Computed values

Formula & Symmetry & System & Theory & Result & experimental value \\
\hline
EuNbO$_4$ & I4$_1$/a & - & HSE06 & calculated direct band gap 3.43 eV & EuNbO4 (C2/c): optical gap 4.73 eV (from a fit that allows for excitons, at an unstated temperature, by diffuse reflectance, on a powder) \\
MnPtO$_4$ & P2$_1$/c & - & HSE06 & calculated direct band gap 1.65 eV & - \\
AgCu2PSe4 & I-42m & - & HSE06 & calculated direct band gap 1.26 eV & - \\
NaBa2Cu3S5 & C2/m & on the r2SCAN structure & HISS & calculated direct band gap 2.55 eV & - \\
Ba$_5$(BO$_3$)$_3$Br & C222$_1$ & - & HSE06 & calculated direct band gap 5.50 eV; calculated band gap including spin-orbit coupling 5.42 eV & - \\
SrNiTeO$_6$ & P312 & - & HSE06 & calculated direct band gap 3.25 eV; calculated band gap including spin-orbit coupling 3.18 eV & - \\
Cs2AgAlCl6 & P-3m1 & - & HSE06 & calculated direct band gap 4.92 eV; calculated band gap including spin-orbit coupling 4.89 eV & - \\
Pt(NH3)2(NO2)2 & C2/m & - & HSE06 & calculated direct band gap 3.91 eV; calculated band gap including spin-orbit coupling 3.53 eV; calculated minimum direct band gap with spin-orbit coupling 3.64 eV & - \\
Hf$_2$TeO$_6$ & C2/c & - & r²SCAN+rVV10 & calculated direct band gap 2.42 eV & - \\
C$_{12}$H$_{12}$N$_2$O$_8$S & P-1 & - & HSE06 & calculated direct band gap 4.17 eV; calculated band gap including spin-orbit coupling 4.17 eV & - \\
Y6RuI10 & P-1 & - & HSE06 & calculated direct band gap 0.75 eV; calculated band gap including spin-orbit coupling 0.68 eV; calculated minimum direct band gap with spin-orbit coupling 0.74 eV & - \\
CH$_8$N$_3$O$_3$P & P2$_1$ & - & r²SCAN+rVV10 & calculated direct band gap 6.33 eV & - \\
BiMn(BO$_3$)$_2$ & P-1 & - & HSE06 & calculated direct band gap 2.61 eV; calculated band gap including spin-orbit coupling 2.31 eV & - \\
ZnMnGeO$_4$ & Pnma & - & r²SCAN+U & calculated direct band gap 1.84 eV & - \\
kusachiite (Bi$_2$CuO$_4$) & - & - & HSE06 & calculated direct band gap 3.26 eV; calculated band gap including spin-orbit coupling 3.05 eV & band gap 1.8 eV (p-type) \\
Cs$_2$Mg$_2$SnTe$_4$ & C2/m & - & HSE06 & calculated direct band gap 1.97 eV; calculated band gap including spin-orbit coupling 1.69 eV; calculated minimum direct band gap with spin-orbit coupling 1.92 eV & - \\
TlCaBr$_3$ & Cmcm & - & r²SCAN+rVV10 & calculated direct band gap 4.19 eV; calculated band gap including spin-orbit coupling 3.79 eV & - \\
C$_6$H$_4$Br$_2$O$_2$S & Cc & - & HSE06 & calculated direct band gap 4.10 eV; calculated band gap including spin-orbit coupling 3.99 eV & - \\
Hg$_2$W$_3$MoSe$_6$S$_2$ & P-3m1 & - & HSE06 & calculated direct band gap 0.67 eV & - \\
AgCrSe$_2$ & R-3m & - & HSE06 & calculated direct band gap 1.54 eV & AgCrSe2 (R3m): smallest direct gap 0.84 eV (film, 100 nm, optical absorption edge) \\
K3YV2O8 & P-3m1 & - & r2SCAN & calculated direct band gap 3.91 eV & - \\
C20H36N6NiS2 & P-1 & - & HSE06 & calculated direct band gap 3.73 eV; calculated band gap including spin-orbit coupling 3.72 eV & - \\
Np₂ScNaO₈ & Cmmm, No. 65 & - & HSE06 & calculated direct band gap 3.15 eV & - \\
Cs2AuBr & P4/mmm & - & HSE06 & calculated direct band gap 3.20 eV; calculated band gap including spin-orbit coupling 2.65 eV; calculated minimum direct band gap with spin-orbit coupling 2.89 eV & - \\